Computed values

Within RPBE, the (001) surface plane of LaRh4In4 in P4/nmm is found to have an adsorption energy of H by RPBE of -0.61 eV, an adsorption energy of CH3 by RPBE of 0.28 eV and an adsorption energy of H less that of CH3 by RPBE of -0.90 eV.
NaBiSe2 in R-3m was studied in rSCAN (remark: doubtful), where its hole mass (harmonic mean over directions) equals 0.698 m_e.
Within PBEsol, Li2CN2 in I4/mmm (pressurized to 6 GPa) is found to have a hole mass (harmonic mean over directions) of 1.012 m_e, an elastic constant C11 of 78.64 GPa, an elastic constant C12 of 58.31 GPa, an elastic constant C13 of 70.91 GPa and an elastic constant C33 of 195.0 GPa.
Within r2SCAN+rVV10, KCaP in F-43m is found to have an energy of formation of -0.8 eV per atom.
Measurements on CaCoSi2O6 (C2/c) find an ordered moment of 3.3 μB (for Co, neutron powder diffraction). Within HSEsol, CaCoSi2O6 in C2/c is found to have a largest spin moment on one atom of 2.729 μB.
NiPd2Zn in P4/mmm was studied in r2SCAN, where its net moment equals 0.0 μB per atom.
LiMgAg2 in Fm-3m was studied in r2SCAN, where its density equals 6.06 g/cm³, its energy above competing phases equals 7 meV/atom, its cohesive energy equals 2.44 eV/atom and its states at Fermi level equals 0.30 per eV per atom.
LiN in Immm was studied in r2SCAN, where its energy of formation equals -0.3 eV per atom.
Within r2SCANh, LiZnAl3P4 in Fmm2 is found to have a net moment of 0.0 μB per atom.
Na2As2SeS3 in P1 was studied in r2SCAN+rVV10, where its density equals 3.27 g/cm³, its energy above competing phases equals 0 meV/atom and its cohesive energy equals 3.25 eV/atom.
Within r2SCAN, from the Fermi surface, MnPd2Zn in I4/mmm is found to have a mean plasma frequency of 3.55 eV.
half-Heusler TiPtGe in F-43m was studied in WC, where its theoretical band gap equals 0.9 eV.
Within r2SCAN+rVV10, CsAgCdS2 in Cmme is found to have a volume of 28 Å³ per atom.
Within PBEsol, ZnHgSeTe in R3m (at the lattice parameters of CdHgSeTe) is found to have a theoretical band gap of 0.0 eV.
Ba8Zr3O14 in P2/c was studied in r2SCAN, where its theoretical band gap equals 3.5 eV.
Within PBE, a 2D form of Bi2Se2Te (bilayer, one layer rotated by 180°, Se directly above Se) is found to have a theoretical smallest direct gap of 1.202 eV.
In experiments on LiZnAs (F-43m), the band gap is 1.5 eV (direct). half-Heusler LiZnAs in F-43m was studied in WC, where its theoretical band gap equals 0.6 eV.
Within r2SCAN, cubic Laves phase LaNi2 is found to have an electron-phonon coupling constant λ of 0.375 and an electrons' mean free path at 300 K of 4.838 nm.
A sheet of BiAsSe2Te (two layers, parallel, Te over Se) was studied in PET-OMat-S+D3(BJ) (machine-learned potential), where its binding energy of the two layers equals 0.216 J/m².
LuZr2Ga3 in Cmcm was studied in r2SCAN, where its energy of formation equals -0.7 eV per atom.
When BeO (P63mc) at ambient pressure is measured, the band gap is 10.6 eV. Within HSE03, alpha-BeO (pressurized to 20 GPa) is found to have a theoretical smallest direct gap of 10.16 eV.
Within r2SCAN, HfZrO2 in P31m is found to have an energy of formation of -2.8 eV per atom.
Experiment gives MgO (Fm-3m) a band gap of 7.8 eV (direct). Within HSE06@PBE, rock-salt MgO is found to have a theoretical band gap of 6.5 eV.
CdMnS2 in R3m was studied in HSE06, where its net moment equals 0.0 μB per atom.
Within HSE06, Pd2ZrS4 in I41/a is found to have a theoretical least direct gap of 1.37 eV.
CsCoFeO4 in P2221 was studied in r2SCAN linear response, mean field, where its mean-field Néel temperature by linear response equals 2263 K.
Li4Sr3Sb4 in Immm was studied in PBEsol with the coupling to phonons, where its Sommerfeld coefficient γ equals 5.51 mJ/(mol K²).
Within r2SCAN, Cs2HfF6 in Cmcm is found to have an energy of formation of -3.7 eV per atom.
Within r2SCAN, Sr3MgGe2O8 in P21/c is found to have a hole mass in the heaviest direction of 8.87 mₑ, a holes' distance to the next band at their edge of 0.06 eV, an electrons' least distance to the next band, among the states near their edge of 1.61 eV, a holes' least distance to the next band, among the states near their edge of 0.00 eV, a distance from the electrons' edge to the other spin's of 0.00 eV and a distance from the holes' edge to the other spin's of 0.00 eV.
Within r2SCAN, SrPt2Ge2 in I4/mmm is found to have a density of 10.31 g/cm³, an energy above competing phases of 68 meV/atom, a cohesive energy of 4.97 eV/atom and a states at Fermi level of 0.49 per eV per atom.
TeS in P3221 was studied in r2SCAN+D4, where its net moment equals 0.0 μB per atom.
Experimentally, CuInTe2 (I-42d) has a volume of 29.33 Å³/atom (diffraction). Within PBEsol, chalcopyrite CuInTe2 is found to have a volume of 30 Å³ per atom.